Calculated properties

formula & symmetry & case & theory & computed band gap [eV] & experiment \\
\hline
NaYCl$_4$ & P2/c, monoclinic & - & r2SCANh & 6.01 & - \\
CdAu$_2$Se$_2$ & C222, orthorhombic & - & HSE06 & 0.65 & - \\
Ra$_2$AgO$_3$ & C2/m, monoclinic & - & r2SCAN & 0.65 & - \\
YbMg$_2$Sb$_2$ & P-3m1, trigonal & - & HSE06 & 0.84 & - \\
Ti$_3$C$_2$O & P6$_3$/mmc, hexagonal & - & r2SCAN & 0.00 & - \\
RbSbF$_4$ & P2$_1$/m, monoclinic & - & r2SCAN & 4.75 & - \\
Al$_3$P$_2$Sb & I-4m2, tetragonal & (001) in-plane biaxial strain of +1.6% & HSE06@PBE & 1.67 & - \\
ThIn & Cmcm, orthorhombic & - & r2SCAN & 0.00 & - \\
magnesium dioxide & Pa-3, cubic & - & PBE0 & 7.34 & MgO2 (Pa-3): optical gap 4.41 eV (nanostructure, UV-Vis absorption) \\
MnU$_2$O$_2$Se$_3$ & I4/mmm, tetragonal & - & r2SCAN & 0.00 & - \\
Ba$_3$WO$_5$Cl$_2$ & Imm2, orthorhombic & - & GW (G0W0@r2SCAN) & 5.54 & - \\
CuSiO$_2$F$_2$ & Imma, orthorhombic & - & r2SCAN+rVV10 & 1.95 & - \\
Al$_2$NP & P3m1, trigonal & - & WC & 0.00 & - \\
B1 table salt & - & - & rSCAN & 5.85 & band gap 8.6 eV (NaCl structure) \\
ordered Mg$_{0.4}$Zn$_{0.6}$O & R3m, rhombohedral & (0001) in-plane biaxial strain of +2.4% & vdW-DF-cx & 1.23 & Mg0.4Zn0.6O (alloy, wurtzite, P63mc): optical gap 4.35 eV (film, 298 K, approximate, excitonic absorption edge, barrier layers, optical transmittance) \\
fluorite-type barium dichloride & - & +1.5% axial strain along [001] at fixed cross-section & GW (G0W0@PBE) & 7.73 & - \\
bcc elemental sodium & - & +2.25% shear deformation between [110] and [001] & LDA & 0.00 & unstrained Na (bcc, Im-3m): band gap 0 eV (a metal, no gap) \\
Cd3S2Se & P3m1 & (11-20) surface, 6.4 Å film & HSE06@PBE & 2.46 & - \\
GaAl2P2As & P3m1 & +3% biaxial strain in the (0001) plane & PBE0 & 2.48 & - \\
ordered Sn$_{0.5}$Ge$_{0.5}$Te & P4/mmm, tetragonal & - & HSE06 & 0.00 & - \\
sodium aluminum molybdenum oxide NaAlMo2O8 & P2, monoclinic & constrained to the AgAlMo2O8 lattice & PBE & 2.23 & unstrained NaAlMo2O8 (monoclinic, C2/c): optical gap 4.5 eV (ceramic, diffuse reflectance) \\
YRhSn & P-62m & - & r2SCAN & 0.00 & - \\
full-Heusler Ni$_2$ZrGa & - & - & r2SCAN & 0.00 & band gap 0 eV (L2_1 Heusler, a metal, no gap) \\
Ba2PbHfO6 & R32 & - & HSE06 & 2.72 & - \\
Ruddlesden-Popper Sr$_3$Hf$_2$O$_7$ & Cmc2$_1$, orthorhombic & - & HSE06 & 5.84 & - \\
lithium hexafluorogermanate & P321, trigonal & - & r2SCAN & 7.55 & - \\
B2 rubidium bromide & - & in the CsBr lattice & PBE0 & 5.58 & unstrained RbBr (Fm-3m): optical gap 6.6 eV (lowest absorption peak) \\
Cu2InAlO4 & C2/m & - & PBE+U & 0.96 & - \\
potassium hexaiodotellurate(IV) & P4/mnc, tetragonal & - & r2SCAN+rVV10 & 1.68 & K2TeI6 (P21/c): optical gap 1.38 eV (optical) \\
BaTa$_2$Se$_3$S & Cmm2, orthorhombic & - & HSE06 & 0.84 & - \\
AcAgO$_2$ & R-3m, rhombohedral & - & r2SCANh & 3.70 & - \\
magnesia & Fm-3m, cubic & (110) in-plane biaxial strain of +1% & GW (G0W0@PBEsol) & 6.99 & unstrained MgO (Fm-3m): band gap 7.6 eV \\